compound, symmetry, system, theory, result, experimental value
BaY2ZnO5, Pnma, -, r2SCAN+rVV10, lattice parameter a 12.290 Å; b 5.693 Å; unit-cell edge length c 7.041 Å, "a = 12.337, b = 5.709, c = 7.07 Å (powder X-ray Rietveld refinement, on the paper's own axes)"
RuPdSi2, P4/mmm, -, DFT (r2SCAN), lattice parameter a 2.918 Å; unit-cell edge length c 6.188 Å; mass per unit volume 8.306 g/cm³; average nearest-neighbor distance ⟨dNN⟩ 2.555 Å, -
beta-Ga2O3, C2/m, "rhodium replacing gallium (RhGa) (6-fold site), substituted fraction x = 1/12", DFT (r2SCAN), lattice parameter a 12.29 Å; b 3.051 Å; unit-cell edge length c 5.810 Å; average nearest-neighbor distance at the 6-coordinate dopant site 2.043 Å; change in cell volume per atom 0.818 %, -
InGaMgO4, R3m, -, DFT (r2SCAN), lattice parameter a 3.343 Å; unit-cell edge length c 25.28 Å; mass per unit volume 5.556 g/cm³; average nearest-neighbor distance ⟨dNN⟩ 1.986 Å; smallest first-neighbour distance of oxygen 1.928 Å; longest O–neighbour distance in the first coordination sphere 2.189 Å, -
SrV2O5, Pmmn, "Cr substituting for V, 1 in 8", DFT (r2SCAN), lattice parameter a 3.737 Å; b 11.10 Å; unit-cell edge length c 5.099 Å; mean shortest interatomic distance from the doping site 1.682 Å; change in cell volume per atom -0.514 %, -
MgZnSe2, P3m1, -, DFT (PBEsol), lattice parameter a 4.086 Å; unit-cell edge length c 6.711 Å; mass per unit volume 4.238 g/cm³; average nearest-neighbor distance ⟨dNN⟩ 2.475 Å, -
MgY2S3, I4/mmm, -, DFT (r2SCAN), lattice parameter a 3.833 Å; unit-cell edge length c 16.49 Å; mass per unit volume 4.089 g/cm³; average nearest-neighbor distance ⟨dNN⟩ 2.651 Å; minimum atomic pair distance r_min 2.582 Å, -
KIBr6, C2/m, "Rb substituting for K, 1 in 4", DFT (PBEsol), lattice parameter a 8.489 Å; b 11.65 Å; unit-cell edge length c 6.494 Å; average nearest-neighbor distance at the 6-coordinate dopant site 3.447 Å; change in cell volume per atom 0.167 %, -